First-principles data

| formula | symmetry | theory | volume per atom [A^3/atom] | experiment |
|---|---|---|---|---|
| CrAuTl2F6 | Fm-3m | r2SCAN+U | 16.4 | - |
| Fe2CuO2F4 | P2_1/c | r2SCAN | 11.1 | - |
| Al3NSb2 | I-4m2 | PBE | 21.6 | - |
| InPS4 | Cmcm | optB86b-vdW | 23.6 | InPS4 (I-4): volume = 23.87 Å³/atom (diffraction) |
| barium hydroxide iodide | Pnma | r2SCAN+rVV10 | 24.6 | - |
| I-copper(I) tetrathiomolybdate | I-42m | r2SCAN+D4 | 20.9 | - |
| RhNiP3S | Pc | r2SCAN | 14.4 | - |
| Li3NaH4 | Pm-3m | PBEsol | 9.6 | - |
| ilmenite-type manganese metastannate | - | r2SCAN+U | 12.1 | volume = 12.02 Å³/atom (diffraction) |
| Co3Fe2Lu | P6/mmm | PBE | 13.8 | - |
| diplatinum silicide | Fm-3m | r2SCAN | 15.4 | Pt2Si (I4/mmm): volume = 15.49 Å³/atom (diffraction) |
| antiperovskite potassium auride oxide | - | PBEsol | 28.2 | volume = 28.78 Å³/atom (diffraction) |